Computed values

hexagonal InFeO3 (space group P6_3/mmc), at 12 GPa by HSE12s (remark: not the ground state; without LO-TO splitting) -> highest optical phonon frequency at Γ 749 cm^-1
orthorhombic Cs2PbCl3F (space group Immm) by r2SCAN meta-GGA -> electronic band gap at the r2SCAN level without SOC 3.24 eV
Ag2PO3F (space group C2/c), Pr substituting for Ag, lattice site 4e (0, 0.03, 0.25), growth environment where the defect forms most readily by r²SCAN with HSE06 band edges (remark: further charges may be stable) -> defect formation energy of the +2 charge state for E_F at the valence band edge -0.34 eV
TaMnAl2 (space group P4mm) by r2SCAN meta-GGA -> formation energy -0.16 eV per atom
tetragonal Ti4SnSb2 (space group I-42d) by r2SCAN meta-GGA -> bulk modulus K 74 GPa
smirnite (Bi2O2(TeO3)), N_O, on the 8d position, fractional coordinates 0.43, 0.14, 0.21 by r²SCAN+rVV10 with HSE06 band edges -> E_ZPL (electron capture, initial charge 0) 2.25 eV, relaxation energy for electron capture in charge state 0 0.72 eV, mean phonon energy ħω for electron capture at q = 0 48 meV, classical NMP barrier (e⁻ capture, initial charge state 0) 0.82 eV, emission peak energy for radiative electron capture in charge state 0 1.53 eV, emission FWHM at 300 K for electron capture in charge state 0 0.51 eV
rhombohedral Y2SnP (space group R-3m) by r²SCAN+rVV10 -> wavelength of the reflectance dip 540 nm, reflectance at the dip 37 %
AcMoO4Br (space group C2/m) by r2SCAN meta-GGA -> average Bader volume of Ac 22.4 Å³, average Bader volume of Mo 11.2 Å³, average Bader volume of O 18.1 Å³, average Bader volume of Br 40.1 Å³
rock-salt HgTe (space group Fm-3m) by r²SCAN+rVV10 -> total DOS at the Fermi energy calculated with SOC 0.56 per eV per atom
hexagonal Ti4AuSnC2 (space group P-6m2), 119Sn Mössbauer effect by r2SCAN meta-GGA -> Sn Mössbauer shift δ (w.r.t. CaSnO3 or SnO2) 2.03 mm/s, quadrupole splitting ΔE_Q of Sn 2.43 mm/s, electric field gradient (EFG) V_zz at tin nuclei -29.3 ×10²¹ V/m², EFG asymmetry parameter η at the Sn site 0.00
La4GeAs2S (space group P2/m) by r²SCAN+rVV10 -> wavelength of the reflectance dip 530 nm, reflectance at the dip 28 %
orthorhombic ZrTaN2 (space group Pmma) by DFT (PBEsol) -> elastic Debye temperature θ_D 577.1 K
4H-SiC, F_i-O_i associate by HSE06 hybrid DFT -> magnetic moment (q = +1) 0 μB, magnetic moment (q = -1) 0 μB
AuSbTe (space group C2/c) by r²SCAN+rVV10 (remark: without LO-TO splitting) -> highest optical phonon frequency at Γ 167 cm^-1; vs measured: highest zone-centre phonon 159 cm⁻¹ (micro-Raman)
tetragonal Mg30MnVO32 (space group P4/mmm) by r²SCAN+U -> magnitude of the V quadrupole coupling constant 1.93 MHz, highest V NQR frequency 0.413 MHz
P31c Ge3N4(10-10) on I-42d CuAlTe2(110) by r²SCAN+rVV10 with HSE06 band edges -> VBM of the film relative to the substrate -1.52 eV, CBM of the film relative to the substrate 0.19 eV